r²SCAN predicts that MnCu$_{2}$GeSe$_{4}$ (I$\bar{4}$2m) has a cell volume per atom of 22.3 Å³/atom. rVV10 predicts that C$_{3}$H$_{7}$NO$_{2}$Te (P2$_{1}$2$_{1}$2$_{1}$) has a cell volume per atom of 10.5 Å³/atom. r2SCAN+rVV10 predicts that Ag2SnPbBr6 (Cm) (+2% biaxial strain in the (001) plane) has a cell volume per atom of 35.2 Å³/atom. r²SCAN gives a disordered solid solution of CdGe$_{0.375}$Si$_{0.625}$P$_{2}$ (I$\bar{4}$2d) a cell volume per atom of 21.7 Å³/atom. r²SCAN gives Ga$_{2}$PdLaSi (I4mm) a cell volume per atom of 19.4 Å³/atom. r²SCAN gives InNbO3 (P4mm) (remark: doubtful: it relaxed to a cell whose proportions differ from the given one's by over 8%) a cell volume per atom of 15.6 Å³/atom. r2SCANh predicts that Magnéli phase tetravanadium heptoxide has a cell volume per atom of 10.0 Å³/atom. In the lab, V4O7 (P-1) shows a volume of 10.04 Å³/atom (diffraction). r2SCAN+rVV10 predicts that Ba2Ca2BiSbN (I4mm) has a cell volume per atom of 31.1 Å³/atom. r²SCAN predicts that Au$_{8}$TaZr (Cmmm) has a cell volume per atom of 18.0 Å³/atom. r²SCAN gives Sr2InGa2 (P4/mbm) a cell volume per atom of 28.2 Å³/atom. r2SCAN+rVV10 gives MgCuRbS$_{2}$ (Cmme) a cell volume per atom of 23.7 Å³/atom. r²SCAN gives RbClF$_{6}$ (R$\bar{3}$) a cell volume per atom of 15.3 Å³/atom. PET-MAD-S 1.6 (machine-learned potential) gives Y5ZrZn6 (Immm) a cell volume per atom of 21.9 Å³/atom. r²SCAN predicts that ZnMg$_{3}$O$_{4}$ (P4/mmm) (-3% uniaxial strain along [100]) has a cell volume per atom of 9.2 Å³/atom. r²SCAN predicts that SnNi$_{12}$Sb$_{3}$ (P4/mmm) has a cell volume per atom of 12.6 Å³/atom. r²SCAN predicts that Ti2Ni9Rh (P4/mmm) has a cell volume per atom of 11.4 Å³/atom.